Simulation summary

Compound  Symmetry  Case  Theory  Volume [Å³ per atom]  measured
Lu4Zr2O7N2  C2/m  -  DFT-HSE06  12.7  -
zircon-type YAsO4  I4_1/amd  -  DFT-PBE  13.5  volume = 12.40 Å³/atom (diffraction)
vacancy-ordered double perovskite Rb2ZrI6  Fm-3m  -  r2SCAN+rVV10  42.2  -
trigonal LiCaFeF6  P-31c  -  r2SCAN+U  12.3  -
tetragonal NaLaSb2  P4/nmm  -  r2SCAN+rVV10  29.2  -
tetragonal Na2HgO2  I4/mmm  -  DFT-PBEsol  15.4  volume = 15.58 Å³/atom (diffraction)
antiperovskite Y3AlC  -  -  DFT-r2SCAN  23.4  -
Mg2NiCo2Se5  P-4m2  -  DFT-r2SCAN  23.0  -
monoclinic InSe  C2/m  -  vdW-DF3-opt2  29.1  -
monoclinic Mn2Sc7S10  C2/m  -  DFT-r2SCAN  18.4  -
trigonal GaAl2N3  P3m1  -2% biaxial strain in the (0001) plane  PET-OMAD-S+D3(BJ) (machine-learned potential)  10.3  -
monoclinic SiH2  C2/m  -  r2SCAN+rVV10  13.0  -
ScAlN2  R-3m  +1.6% biaxial strain in the (0001) plane  DFT-PBEsol  10.0  -
PtS-type PtO  -  -  DFT-HSE06  12.7  volume = 12.34 Å³/atom (diffraction)
cubic GaAs  -  -1.5% biaxial strain in the (111) plane  bond-order (force field)  22.2  unstrained GaAs (F-43m): volume = 22.59 Å³/atom (diffraction)
CrNbO4  Cmmm  -  DFT-r2SCAN  10.8  -
rhombohedral Tl2CaTe2  R-3m  -  r2SCAN+rVV10  34.1  -
cubic Lu3InC  Pm-3m  -  optB88-vdW  21.5  -
cubic K2YInCl6  Fm-3m  -  r2SCAN+rVV10  34.5  -
KCrOCl4  I4  -  r2SCAN+U  27.5  -
hexagonal MoP  -  +1.5% biaxial strain in the (10-10) plane  vdW-DF  15.5  unstrained MoP (P-6m2): volume = 14.35 Å³/atom (diffraction)
cubic Rb4Au3Br  Im-3m  -  r2SCAN+rVV10  33.2  -
tetragonal Ti7InH4  P4/mmm  -  DFT-PBEsol  11.7  -
AcAu3  Fm-3m  -  DFT-r2SCAN  24.1  -
tetragonal HfGeO4  I4_1/a  -  DFT-HSE06  10.3  volume = 10.34 Å³/atom (diffraction)
cubic Ni2NbIn  Fm-3m  -  DFT-r2SCAN  14.5  -
rhombohedral K4ZnAs2  R-3m  -  r2SCAN+rVV10  35.6  volume = 36.67 Å³/atom (293 K, diffraction)
zinc-blende CdTe  F-43m  at 6 GPa  DFT-PBEsol  30.6  CdTe (F-43m) at ambient pressure: volume = 34.01 Å³/atom (diffraction)
AlTaC2  R-3m  -  DFT-PBEsol  10.3  -
orthorhombic Li2NiCrO4  Imma  -  DFT-r2SCAN  8.5  -
B3 BeSe  -  -  GFN1-xTB (tight binding)  17.0  -
cubic WRu2In  Fm-3m  -  DFT-PBE  15.8  -